| Element | Electron affinity (kJ/mol) |
|---|---|
| iron | 15 |
| sulfur | 200 |
| boron | 27 |
| selenium | 195 |